Calculated properties

Calculations on TiP-type hafnium phosphide [P6_3/mmc, #194] with r2SCAN meta-GGA yield a mean Hf Bader volume of 13.2 Å^3 and a mean P Bader volume of 22.7 Å^3.
Calculations on C6H16O4P2 [P-1, #2] (under 4 GPa) with B1WC yield a theoretical band gap of 4.43 eV.
Calculations on SbP (antimony phosphide) [C2, #5] with r2SCAN+rVV10 yield a total DOS at the Fermi energy calculated with SOC of 0.21 per eV per atom.
Calculations on Bi2ZnZrO6 [P2_1, #4] with r2SCAN+rVV10 yield a formation energy per atom of -2.07 eV atom⁻¹.
With HSE06+D3, we obtain for BNH5Br [Cmc2_1, #36] a theoretical density of 2.070 g/cm^3, an average nearest-neighbour interatomic distance of 1.220 Å, a unit-cell parameter a of 6.838 Å, a b of 6.181 Å, a unit cell dimension c of 8.332 Å and a mean distance between the Br site and its first-shell neighbors of 2.071 Å.
Calculations on Cs2PtSb2 [Cmcm, #63] with r2SCAN+rVV10 yield a cell volume per atom of 38.4 A^3/atom.
Calculations on Ti4Ga3 [P6/mmm, #191] with GGA-PBEsol yield a formation energy per atom of -0.49 eV atom⁻¹.
Calculations on PdRh2Te2 [Ibam] with r2SCAN meta-GGA yield a formation energy per atom of -0.30 eV atom⁻¹.
With r2SCAN meta-GGA, we obtain for Zr2Cr4Ga3N3 [C2/c, #15] an electric field gradient (EFG) V_zz at zirconium nuclei of -2.92 ×10²¹ V/m², an EFG asymmetry (Zr) of 0.12, a Zr quadrupolar coupling constant C_Q (absolute value) of 12.4 MHz and a highest Zr NQR frequency of 3.72 MHz.
With r2SCAN meta-GGA, we obtain for Au5InGa [P4/mmm, #123] a 5d-projected local density of states at the Fermi level per eV per gold atom of 0.085, a 5s-projected local density of states at the Fermi level per eV per indium atom of 0.12, a 5p-projected local density of states at the Fermi level per eV per indium atom of 0.35, a 4s-projected local density of states at the Fermi level per eV per gallium atom of 0.080 and a 4p-projected local density of states at the Fermi level per eV per gallium atom of 0.35.
With r2SCAN meta-GGA, we obtain for CuP4O11 (copper ultraphosphate) [P-1, #2] a single-crystal elastic constant C11 of 89.6 GPa, a single-crystal elastic constant C12 of 1.3 GPa, a single-crystal elastic constant C13 of 15.7 GPa, a single-crystal elastic constant C22 of 95.4 GPa, a single-crystal elastic constant C23 of 11.2 GPa and a single-crystal elastic constant C33 of 74.5 GPa.
Calculations on Y5Bi4S [I4/m, #87] with r2SCAN+rVV10 yield a total DOS at the Fermi energy calculated with SOC of 0.25 per eV per atom.
Calculations on NiInO3 [R3c] with HSE06 hybrid DFT yield a largest absolute integrated magnetization in any Ni atomic sphere of 1.21 μB.
With r2SCAN, with independent particles, we obtain for Zr3SiO [Cmcm] a k (film, λ = 365 nm) of 2.36 and a film refractive index at 365 nm of 2.55.
With r2SCAN meta-GGA, we obtain for WMoBeB [Amm2] an unscreened plasma frequency of 5.67 eV, a v_F,rms of 5.73 ×10⁵ m/s, a ρλ of 9.59 ×10⁻¹⁶ Ω m², a lowest Drude plasma frequency of 4.86 eV, a ħω_p (max) of 6.27 eV and a product of bulk resistivity and mean free path (ρ_0λ) along the optimal axis of 7.85 ×10⁻¹⁶ Ω m².
With HSE12s, we obtain for a Ti_{Mn} center in L12 MnPt3 (substitution level 1/8) (remark: doubtful) an average DOS within approximately ±0.4 eV of the Fermi level of 0.420 states/eV per atom.
Calculations on AgMoF6 [P-1, #2] with r2SCAN+U yield a paramagnetic Curie temperature θ_p of -0.26 K.
With r2SCAN meta-GGA, we obtain for BaZn2 [C2/c, #15] a phonon energy at which the cumulative resistivity at 77 K reaches 50% of its total of 5.8 meV.
Calculations on CH3O3PPb [R-3, #148] with r2SCAN+rVV10 yield a mean Bader charge on lead atoms of 1.49 e, a mean Bader charge on hydrogen atoms of 0.04 e, a mean Bader charge on carbon atoms of -0.71 e, a mean Bader charge on phosphorus atoms of 3.68 e and a mean Bader charge on oxygen atoms of -1.52 e.
With r2SCAN+rVV10, we obtain for PdNpCl6 [C2/m, #12] a conduction-band effective mass of 3.40 m_e.
Calculations on Y2Se3 (yttrium(III) selenide) [C2/c, #15] with r2SCAN + SOC yield a spin splitting of the valence band of 0.00 meV, a valence-band spin-splitting coefficient α of 0.00 eV Å, a SOC-induced conduction-band spin splitting of 0.00 meV and a conduction-band spin-splitting coefficient α of 0.00 eV Å.
With r2SCAN shifted to the HSE06 gap, we obtain for BaCdP2O7 (barium cadmium pyrophosphate) [P-1, #2] a direct absorption onset at α = 1 μm⁻¹ of 6.47 eV, a theoretical onset–gap separation (E_onset − E_gap) of 0.77 eV, a direct absorption onset at α = 10 μm⁻¹ of 7.27 eV, a direct contribution to the absorption coefficient at 589 nm of 0.00 per μm and an ideal solar cell efficiency η (thickness L = 0.5 μm, direct absorption) of 0.0 %.
With r2SCAN meta-GGA, we obtain for YAu6In [Pmm2, #25] an Im ε_inter at ħω = 0.5 eV of 63, an Im ε_inter at ħω = 0.75 eV of 67, an Im ε_inter at ħω = 1 eV of 51, an Im ε_inter at ħω = 1.25 eV of 39, an Im ε_inter at ħω = 1.5 eV of 31 and an Im ε_inter at ħω = 2 eV of 17.
Calculations on KBa2BiO5 [Immm, #71] with r2SCAN meta-GGA yield a b-axis hole mass m_h,b of 2.1 m_e, an effective mass of holes in the c direction of 5.2 m_e and a m_h* (∥ a) of 8.2 m_e.
Calculations on K3Yb(SO4)3 [Cc, #9] with r2SCAN meta-GGA yield a compression modulus of 35 GPa.
Calculations on Sb2SSe2 [C2/m, #12] with HSE06+D3(BJ) yield a theoretical band gap of 0.38 eV. When Sb2SSe2 (alloy, Pnma) is measured, the band gap is 1.25 eV (nanostructure, optical absorption).
Calculations on KAl3(SO4)2(OH)6 [R-3m] with revPBE yield a stiffness matrix element C33 of 32.9 GPa, a stiffness matrix element C44 of 22.2 GPa and a stiffness matrix element C66 of 54.0 GPa.
Calculations on Cs5Br4Cl [I4/mmm, #139] with r2SCAN+rVV10 yield a formation energy per atom of -2.07 eV atom⁻¹.
With r2SCAN meta-GGA, we obtain for TlBa2PrCu2O7 [P4/mmm, #123] a single-crystal elastic constant C11 of 207 GPa, a single-crystal elastic constant C12 of 95.1 GPa, a single-crystal elastic constant C13 of 65.3 GPa, a single-crystal elastic constant C33 of 162 GPa, a single-crystal elastic constant C44 of 50.0 GPa and a single-crystal elastic constant C66 of 75.3 GPa.
Calculations on CaLaAu2Sb2 [P63/mmc] with r2SCAN+rVV10 yield a wavelength of the reflectance dip of 590 nm and a R at the reflectance dip of 36 %.
With r2SCAN+rVV10 shifted to the HSE06 gap, we obtain for Sr6Bi2P [P2_1/c, #14] a long-wavelength index of refraction of 4.24, an optical permittivity ε_opt of 18.0 and a 589 nm refractive index of 3.31.
With r2SCAN meta-GGA, we obtain for the Te 3d core level of rock salt lead telluride [Fm-3m, #225] (reference: NiTe2, in space group 164) a binding energy E_B (E_VBM = 0) of 571.83 eV, a XPS binding energy shift of -0.79 eV, an initial-state shift of -1.29 eV and a screening correction to the initial-state core-level shift of 0.50 eV.